HSE06 predicts that Rb3TlTe2 (No. 72) has a theoretical least direct gap of 1.68 eV, a theoretical band gap with spin-orbit coupling of 1.55 eV and a theoretical least direct gap with spin-orbit coupling of 1.56 eV.
HSE06 predicts that Bi4(P2S6)3 (No. 14) has a theoretical least direct gap of 2.46 eV, a theoretical band gap with spin-orbit coupling of 2.02 eV and a theoretical least direct gap with spin-orbit coupling of 2.02 eV.
r2SCAN+rVV10 predicts that Ag2In2GeSe6 (No. 9) has a theoretical least direct gap of 0.77 eV. In the lab, it shows an optical gap of 1.59 eV (single crystal, 200 K).
HSE06 gives LaGeSe3 (No. 14) a theoretical least direct gap of 2.51 eV and a theoretical band gap with spin-orbit coupling of 2.26 eV.
HSE06 predicts that Ca6Sb3P (No. 14) has a theoretical least direct gap of 1.51 eV, a theoretical band gap with spin-orbit coupling of 1.44 eV and a theoretical least direct gap with spin-orbit coupling of 1.44 eV.
r2SCAN+D4 gives α-As2Te3 (C2/m) a theoretical least direct gap of 0.65 eV. As measured, it has a band gap of 1.0 eV (298 K).
r2SCAN+rVV10 predicts that AuSiNS (No. 33) has a theoretical least direct gap of 2.35 eV.
HSE06 predicts that LiGaZrSn2Ta2O13 (No. 4) has a theoretical least direct gap of 5.43 eV, a theoretical band gap with spin-orbit coupling of 5.39 eV, a density of 7.14 g/cm³ and an energy above competing phases of 56 meV/atom.
HSE06 gives Ca2CuP2 (No. 12) a theoretical least direct gap of 0.46 eV, a theoretical band gap with spin-orbit coupling of 0.12 eV and a theoretical least direct gap with spin-orbit coupling of 0.47 eV.
HSE06 predicts that Ca2AlF8 (No. 12) has a theoretical least direct gap of 1.93 eV.
HSE06 gives Cm(CN2)Cl (P21/m) a theoretical least direct gap of 4.94 eV and a theoretical band gap with spin-orbit coupling of 4.46 eV.
HSE06 predicts that Ba2SrZr2O7 (No. 139) has a theoretical least direct gap of 4.98 eV and a theoretical band gap with spin-orbit coupling of 4.77 eV.
HSE06 gives Ba2LaAg5O6 (No. 12) a theoretical least direct gap of 2.42 eV and a theoretical band gap with spin-orbit coupling of 2.03 eV.
HSE06 predicts that C30H36S4 (No. 2) has a theoretical least direct gap of 2.22 eV and a theoretical band gap with spin-orbit coupling of 2.19 eV.
HSE06 predicts that AgNi(SO4)F (No. 2) has a theoretical least direct gap of 4.88 eV.
HSE06 predicts that Ba2ZnS3 (No. 62) has a theoretical least direct gap of 2.91 eV. Experimentally, it has a band gap of 3.18 eV (powder, optical absorption spectrum).